At the HSE06 hybrid DFT level, SrSiV2O8 (P-3) shows a calculated VBM–CBM gap of 4.60 eV.
According to r²SCAN+rVV10, SrBr2·6H2O (P321) has a calculated VBM–CBM gap of 4.64 eV.
At the LAK level, ZrHfSi2 (Pmc21) shows a calculated VBM–CBM gap of 0.00 eV.
At the HSE06+D3 level, C2N2Te (Cmce) shows a calculated VBM–CBM gap of 4.27 eV.
According to optB86b-vdW, TaCaN2 (I41/amd) has a calculated VBM–CBM gap of 0.00 eV.
At the HSE06 hybrid DFT level, UHgCuI6 (C2) shows a calculated VBM–CBM gap of 0.27 eV.
According to evGW@r²SCAN, bismuth sulfide bromide (P21/m) (biaxially strained by -1.6% in the (100) plane) has a calculated VBM–CBM gap of 2.65 eV. In experiments on unstrained BiSBr (Pnma), the band gap is 1.95 eV (experimental value quoted from Springer Materials).
According to HSE06 hybrid DFT, PoBr (C2/m) has a calculated VBM–CBM gap of 1.00 eV.
At the HSE06+D3 level, CaOHI (P63mc) shows a calculated VBM–CBM gap of 4.51 eV.
According to HSE06 hybrid DFT, a (100)-oriented Zn2Cd2MgS5 surface (Imm2) (thickness t = 7.9 Å) has a calculated VBM–CBM gap of 3.03 eV.
According to SOGGA, AlWSe3S (Amm2) has a calculated VBM–CBM gap of 0.00 eV.
At the HSE06 hybrid DFT level, Zn2CdO3 (P3m1) shows a calculated VBM–CBM gap of 1.25 eV.
At the evGW0 level, BiNbO4 (C2/c) shows a calculated VBM–CBM gap of 4.08 eV. When BiNbO4 (phase not stated) is measured, the band gap is 3.5 eV.
According to HSE06 hybrid DFT, Ta2MgCa3N6 (C2/m) has a calculated VBM–CBM gap of 1.79 eV.
According to HSEsol, Ca7ZnSc16Se32 (C2/m) has a calculated VBM–CBM gap of 1.43 eV.
According to PBEsol+D3(BJ), Ga2InN3 (I-4m2) has a calculated VBM–CBM gap of 0.71 eV.
According to TPSS, SnTi2P (P63/mmc) has a calculated VBM–CBM gap of 0.00 eV.
At the DFT-LDA level, IrFe3 (P4/mmm) (biaxially strained by +3.6% in the (001) plane) shows a calculated VBM–CBM gap of 0.00 eV.
According to HSE06 hybrid DFT, a random alloy of BixSb1−xO2 (x = 0.5) (C2/c) has a calculated VBM–CBM gap of 2.19 eV.
At the r2SCAN meta-GGA level, K3SiH7 (C2/m) shows a calculated VBM–CBM gap of 2.92 eV.
At the an optimally tuned hybrid with spin-orbit coupling level, ZrYF7 (P21) shows a calculated VBM–CBM gap of 11.62 eV.
According to HSE06 hybrid DFT, SnBe2SiPAs3 (P1) has a calculated VBM–CBM gap of 1.36 eV.
At the HISS+SOC level, Ru3W (Pm-3m) shows a calculated VBM–CBM gap of 0.00 eV.
According to HSE06 hybrid DFT, cadmium telluride has a calculated VBM–CBM gap of 1.56 eV. Measurements on it find a band gap of 1.5 eV (zinc blende).
According to DFT (PBEsol), cubic perovskite NbBaO3 has a calculated VBM–CBM gap of 0.00 eV.
According to HSE06 hybrid DFT, SrB2Cl8 (C2/c) has a calculated VBM–CBM gap of 7.00 eV.
According to PBE0, NaGe3P3 (Pmc21) (on the r2SCAN structure) has a calculated VBM–CBM gap of 2.45 eV. In experiments on it, the band gap is 2.06 eV (powder, diffuse reflectance).
According to DFT-LDA, Al3GaInN5 (R3m) (biaxially strained by +3% in the (0001) plane) has a calculated VBM–CBM gap of 1.53 eV.
According to HSE06 hybrid DFT, FeAl3Si2 (I4cm) has a calculated VBM–CBM gap of 0.00 eV.
At the HSE06 hybrid DFT level, ganomalite (MnPb9Ca5Si9O33) shows a calculated VBM–CBM gap of 3.51 eV.
According to HSE06 hybrid DFT, ZnHgO2 (R-3m) (biaxially strained by -1.6% in the (10-10) plane) (remark: doubtful: a label or description may not fit the structure that was computed) has a calculated VBM–CBM gap of 2.45 eV.
At the HSE06 hybrid DFT level, UHTeBr (R3m) shows a calculated VBM–CBM gap of 0.83 eV.